Computed values

r²SCAN+rVV10 predicts that CrNpSe4 (P2/m, monoclinic) has a hole density of states mass of 8.3 m_e, an effective density of valence states at 300 K of 6e+20 per cm³ and a distance to the next valence band of its spin of 0.17 eV.

MACE-MPA-0 (machine-learned potential) predicts that Co4Pd5In (P4/mmm, tetragonal) has an elastic constant C44 of 88.81 GPa, a Poisson's ratio (Hill average) of 0.315, a longitudinal speed of sound in a polycrystal of 5.020 km/s, a transverse speed of sound in a polycrystal of 2.608 km/s and an elastic Debye temperature of 357.2 K.

HSE06 hybrid DFT predicts that Ca2SiO4 (C2/c) has a theoretical least direct gap of 6.34 eV and a theoretical band gap with spin-orbit coupling of 6.34 eV.

r²SCAN+rVV10 predicts that platinum ditelluride monolayer/niobium disulfide has a unrelaxed work of separation of 0.406 J/m², a spacing of 3.079 Å, a work function of the contact of 6.283 eV and a change of vacuum level on adding the sheet of -1.432 eV.

DD-RSH-CAM gives a hydrogen dopant on a sulfur site in 2H-WS2 (P63/mmc, hexagonal) a transition level above valence band (+1/0) of 0.31 eV, a transition level below conduction band (+1/0) of 1.31 eV, a transition level above valence band (0/-1) of 1.10 eV and a transition level below conduction band (0/-1) of 0.52 eV.

r2SCAN meta-GGA predicts that the (31-1) surface of Sr2Cu2ZrS5 (C2/m) (ending in Cu over SrS) has a theoretical gap at face of 0.29 eV.

r²SCAN+rVV10 gives BiInS (C2/m, monoclinic) an isochoric specific heat at 298 K of 0.200 J/(g K).

r²SCAN+rVV10 gives RbK3Pd2P2 (Pm, monoclinic) a volume of 26.5 Å³ per atom.

HSE06 hybrid DFT predicts that mobile holes (h⁺) in DyBi2O4Cl (P4/mmm, tetragonal) has a highest power factor over relaxation time (300 K) of 10 ×10¹⁰ W/(m K² s), a highest power factor over relaxation time (600 K) of 32 ×10¹⁰ W/(m K² s) and a highest power factor over relaxation time (900 K) of 50 ×10¹⁰ W/(m K² s).

r²SCAN+rVV10 gives TaS3 (C2/m) (at 300 K) a cubic forces at classical thermal displacements percent of harmonic of 14, a four phonon percent of heat carrying phonons scattering of 4 and a tunnelling percent of conductivity of 2.

r²SCAN+rVV10 predicts that FrVTe2 (C2/c, monoclinic) has a volume of 40.6 Å³ per atom.

r2SCAN meta-GGA predicts that ZnSn(SO4)2 (R-3, rhombohedral) has an elastic constant (C11) of 133 GPa, an elastic constant (C12) of 57.2 GPa, an elastic constant (C13) of 47.9 GPa, an elastic constant (C33) of 85.1 GPa, an elastic constant (C44) of 32.9 GPa and an elastic constant (C14) of 4.2 GPa.

HSE06 hybrid DFT predicts that Ba3HfP3 (P21/c) has a theoretical least direct gap of 0.26 eV, a theoretical band gap with spin-orbit coupling of 0.14 eV and a theoretical least direct gap with spin-orbit coupling of 0.26 eV.

r²SCAN+rVV10 gives Ru(NH3)4(HSO3)2 (P21/c, monoclinic) an energy above hull of 64 meV/atom, a cohesive energy of 3.80 eV/atom and a density of 2.50 g/cm³.

MS0 gives MnAuZn6 (P4/mmm, tetragonal) (ferromagnetic) a density of states within about 0.4 eV of the Fermi level of 0.294 states/eV per atom, a spin polarisation near the Fermi level of -22.86 % and a largest spin moment on one atom of 3.445 μB.

GGA-PBEsol predicts that 33R-SiC (+1% (11-20) biaxial strain) has a volume of 10.5 Å³ per atom. As measured, unstrained SiC (P3m1) has a volume of 10.34 Å³/atom (diffraction).

HSE06 hybrid DFT predicts that K2Mg2TeO6 (C2/m, monoclinic) has a theoretical least direct gap of 5.27 eV and a theoretical band gap with spin-orbit coupling of 4.96 eV.

r2SCAN meta-GGA gives ZrNi4In (F-43m, cubic) a volume of 13.4 Å³ per atom.

r²SCAN+rVV10 predicts that Ba2GaAsP (Pmmn, orthorhombic) has a states at the Fermi level per eV per atom of its element (Ba 5d) of 0.36, a states at the Fermi level per eV per atom of its element (Ga 4s) of 0.069, a states at the Fermi level per eV per atom of its element (Ga 4p) of 0.59, a states at the Fermi level per eV per atom of its element (As 4s) of 0.002, a states at the Fermi level per eV per atom of its element (As 4p) of 0.14 and a states at the Fermi level per eV per atom of its element (P 3p) of 0.16.

HSE06 hybrid DFT gives ZnSiO3 (R3c, rhombohedral) a mean electron effective mass of 0.34 electron masses.

HSE06 hybrid DFT predicts that Mn2V3O8 (C2/m, monoclinic) has a theoretical band gap of 2.50 eV.

r²SCAN+U shifted to the HSE06 gap gives Co(VO)2(PO4)2 (P21/c, monoclinic) a refractive index at long wavelengths of 1.91, an electronic permittivity of 3.65, a refractive index at 589 nm of 1.96, a birefringence at long wavelengths of 0.223, a birefringence at 589 nm of 0.251 and a Abbe number of 26.

HSE06 hybrid DFT predicts that the (100) surface plane of Y-211 (BaY2CuO5) (top layer YO2, then BaO, from the bulk band edges) has a surface ionization energy of 5.06 eV.

r²SCAN+rVV10 gives the orthorhombic dicalcium stannide (100)/orthorhombic Ge2ON2(010) interface a work of separation of 2.85 J/m², a shortest distance across of 2.26 Å and an interface dipole of -1.30 eV.

r2SCAN meta-GGA gives Ba3Lu2IrO9 (P-3m1, trigonal) an energy above hull of 0.0 meV/atom, a cohesive energy of 6.00 eV/atom, a density of 8.18 g/cm³ and a formation energy with spin-orbit coupling of -2.837 eV/atom.

r2SCAN meta-GGA gives Sr3Pt2Au2Ge4 (Immm) a unscreened plasma energy of free electrons of 3.91 eV, a least unscreened plasma energy over polarisations of 2.05 eV, a lowest plasmon of 12.82 eV, a plasmonic quality −ε1/ε2 at 633 nm of 0.42, a sunlight absorbed by an opaque piece of 45 % and a daylight through a 10 nm film of 41 %.

r²SCAN with HSE06 band edges predicts that Ni on V's site in brannerite-type CdV2O6 (C2/m) has a transition level above valence band (-1/-2) of 2.35 eV, a transition level below conduction band (-1/-2) of 1.34 eV, a transition level above valence band (-2/-3) of 2.87 eV and a transition level below conduction band (-2/-3) of 0.81 eV.

SCAN+rVV10 gives a (101) film of CaCu4Zn2 (about 8 Å thick (on the ordered crystal's own axes)) a density of states within about 0.2 eV of the Fermi level of 0.391 states/eV per atom.

r2SCAN meta-GGA predicts that scheelite SrWO4 (I41/a, tetragonal) (+0.75% strain applied along the [110] axis) has a lowest optical phonon at the zone centre (negative if imaginary) of 75.68 cm⁻¹, a mean electronic relative permittivity of 3.338 and a long-wavelength refractive index (mean over directions) of 1.827. In the lab, unstrained SrWO4 (I41/a) shows a refractive index of 1.8618 (at 589 nm, in the basal plane).

HSE06 + spin-orbit coupling gives electrons as charge carriers in YMgScS4 (Imma, orthorhombic) a Seebeck coefficient at 300 K (doping 1e+18 per cm³) of -402 μV/K, a Seebeck coefficient at 300 K (doping 1e+19 per cm³) of -212 μV/K, a Seebeck coefficient at 300 K (doping 1e+20 per cm³) of -71 μV/K and a Seebeck coefficient at 300 K (doping 1e+21 per cm³) of -42 μV/K.

r²SCAN with HSE06 band edges predicts that antisite copper on the yttrium sublattice in Y3CuSiS7 (P63, hexagonal) has a transition level above valence band (-1/-2) of 1.37 eV and a transition level below conduction band (-1/-2) of 1.38 eV.

AM05 gives Ta4Mo5 (P-3m1) a volume of 16.2 Å³ per atom.